{"formula": "NiFe₅Cr₂", "sg": "I4/mmm", "xc": "r2SCAN", "remark": "doubtful", "crystallographic density Dx [g/cm3]": 7.784, "avg. NN distance rNN [angstrom]": 2.530, "lattice parameter a [angstrom]": 5.061, "c lattice constant [angstrom]": 7.362, "mean Fe-site bond distance (CN = 12) [angstrom]": 2.555}
{"formula": "6H-SiC(0001) covered by AuSn", "xc": "r2SCAN", "energy per unit interface area [J/m2]": 1.59}
{"formula": "cubic Y2O3", "sg": "Ia-3", "case": "Ge on Y's site next to a vacancy of O", "xc": "HSE06", "metastable acceptor level (0/−) above Ev [eV]": 4.30, "metastable acceptor level (0/−) below Ec [eV]": 1.35}
{"formula": "Sr₂H₃NO₆", "sg": "P6̄2m", "case": "Si_N defect, 16.7% Si", "xc": "HISS", "computed largest gap near EF [eV]": 5.094, "computed energy gap between occupied and unoccupied states [eV]": 0.812, "net spin magnetisation per cell [Bohr magnetons]": 1, "maximum spin magnetic moment on a single atom [Bohr magnetons]": 0.281}
{"formula": "calcium ferrite-type strontium indate", "case": "-1.2% uniaxial strain along [001]", "xc": "PBEsol", "average volume per atom [Å³ per atom]": 13.1, "experiment": "unstrained SrIn2O4 (Pnma): volume = 13.10 Å³/atom (diffraction)"}
{"formula": "Pd₄Ba₃Ge₄", "sg": "Immm", "xc": "r2SCAN", "ρλ along the worst axis [×10⁻¹⁶ Ω m²]": 39.3}
{"formula": "As₂Te₃(001) [C2/m]/RbSmO₂(0001) [R3̄m] junction", "xc": "r2SCAN+rVV10", "work of separation [J/m2]": 0.32, "shortest interatomic distance across the interface [angstrom]": 3.44, "interface dipole barrier [eV]": 2.84}
{"formula": "BaAlPbH", "sg": "P3m1", "xc": "r2SCAN+rVV10", "me* [m_e]": 0.13}